[r2SCAN meta-GGA] NaAu4Hg (F-43m, No. 216): ρ = 13.97 g/cm³, cohesive energy per atom = 2.76 eV/atom, electronic DOS g(E_F) = 0.203 per eV per atom
[DFT (PBEsol)] delafossite CuLaO2 (R-3m, No. 166) (remark: doubtful): electron effective mass m* = 0.74 mₑ
[DFT (PBE)] CrB-type calcium monosilicide (Cmcm, No. 63): magnetization M = 0.00 μ_B/atom
[HSE06 hybrid DFT] Li2TiWO6 (R3, No. 146): calculated electronic band gap = 5.31 eV
[r2SCAN+U] Sr2MnFeO6 (P4/mmm): magnetization M = 0.73 μ_B/atom
[DFT (PBE)] TiVGe4 (F222, No. 22), +1.6% uniaxial strain along [100]: first-shell Ti bond distance (max.) = 2.912 angstrom, mean strain normal to the load axis = -0.276 %
[r2SCAN+U] Fe2O3 (C2/c): average volume per atom = 10.6 Å³ per atom; vs experiment: Fe2O3 (R-3c): volume 10.09 Å³/atom (diffraction)
[DFT (PBEsol)] MgO (magnesium oxide) (Fm-3m, No. 225): C44 = 144.2 GPa, ν (Hill average) = 0.186, polycrystalline P-wave velocity = 9.526 km s⁻¹, polycrystalline shear wave velocity = 5.914 km s⁻¹, Debye temperature (elastic) = 920.8 K; vs experiment: C44 155 GPa, Poisson's ratio 0.184 (rock salt, 293 K, Hill average of single-crystal constants, resonance), longitudinal speed of sound 9.71 km/s (rock salt, polycrystal), transverse speed of sound 6.01 km/s (periclase, 298 K, isotropic average from elastic moduli), Debye temperature 946 K (calorimetric, low-temperature limit)
[DFT (PBE)] Sn2HfNbO6 (Fm-3m, No. 225): density of states within about 0.2 eV of the Fermi energy = 0.444 states/eV per atom
[r2SCAN+rVV10] Ca3Pb2Bi2O12 (P-31c, No. 163): formation energy = -1.78 eV/atom
[DFT-LDA] Li8AlN (P3m1, No. 156), compare: mixture: DFT-LDA atomic volume = 17.21 Å³ per atom, E_f (LDA) = -0.302 eV/atom
[r2SCAN+rVV10] Sr2SnF6 (Cmcm, No. 63): ρ = 4.43 g/cm³, signed distance to the hull of all other phases (positive above) = 31 meV per atom, cohesive energy per atom = 5.05 eV/atom